Calculated properties

## V₄CoNiO₁₂ [P1]
r2SCAN+U results
remark: without LO-TO splitting
top zone-centre optical mode: 969 1/cm

## Ta2Ru3Sn2 [R3m]
r2SCAN results
remark: without LO-TO splitting
top zone-centre optical mode: 240 1/cm

## InRu₂Y₃ [P4/mmm]
PBEsol results
remark: without LO-TO splitting
top zone-centre optical mode: 215 1/cm

## AgY₅Se₈ [F4̄3m]
r2SCAN+rVV10 results
remark: without LO-TO splitting
top zone-centre optical mode: 234 1/cm

## Fe2O(PO4) [C2/c]
r2SCAN+U results
remark: without LO-TO splitting
top zone-centre optical mode: 1081 1/cm

## Sn₅O₁₀P₂ [P1̄]
r2SCAN results
remark: without LO-TO splitting
top zone-centre optical mode: 1086 1/cm

## Ba2CuTeO6 [I4/mmm]
r2SCAN results
remark: without LO-TO splitting
top zone-centre optical mode: 690 1/cm

## C4H3KO4 [Pbcm]
r2SCAN+rVV10 results
remark: has imaginary modes; without LO-TO splitting
top zone-centre optical mode: 3179 1/cm

## TaLi₃Se₄ [I4̄2m]
PET-OMAD-S (machine-learned potential) results
remark: without LO-TO splitting
top zone-centre optical mode: 310 1/cm

## CsRb3H4Se4 [P1], -2% uniaxial strain along [100]
PBEsol results
remark: without LO-TO splitting
top zone-centre optical mode: 2280 1/cm

## vanadyl phosphate (VPO₅) [P4₂/mbc], uniaxially strained by +1% along [001]
PBEsol results
remark: without LO-TO splitting
top zone-centre optical mode: 1180 1/cm

## GeAs2 [Pbam]
r2SCAN+rVV10 results
remark: without LO-TO splitting
top zone-centre optical mode: 299 1/cm

## CuSr₆N [C2/m], in the Sr₆AuN lattice
PET-MAD-S 1.6 (machine-learned potential) results
remark: without LO-TO splitting
top zone-centre optical mode: 258 1/cm

## NaLi2AcSb2 [P-3m1]
PBEsol results
remark: without LO-TO splitting
top zone-centre optical mode: 336 1/cm

## MgCd2Se2S [Cmc21]
r2SCAN results
remark: without LO-TO splitting
top zone-centre optical mode: 343 1/cm

## Ga₄CN₂O [I4̄2m]
PBEsol results
remark: without LO-TO splitting
top zone-centre optical mode: 765 1/cm

## NiNbTa₂ [P4/mmm]
r2SCAN results
remark: without LO-TO splitting
top zone-centre optical mode: 234 1/cm

## InLiCs₂Cl₆ [P3̄m1]
vdW-DF-cx results
remark: without LO-TO splitting
top zone-centre optical mode: 395 1/cm
observed: InLiCs2Cl6 (R-3m): highest zone-centre phonon = 321 cm⁻¹ (powder, Raman)

## Sn₂Cu₂Pd [P6̄m2]
HSE06 results
remark: without LO-TO splitting
top zone-centre optical mode: 219 1/cm

## Ga₂Co₂Sr [Fddd]
PET-OMat-S (machine-learned potential) results
remark: without LO-TO splitting
top zone-centre optical mode: 300 1/cm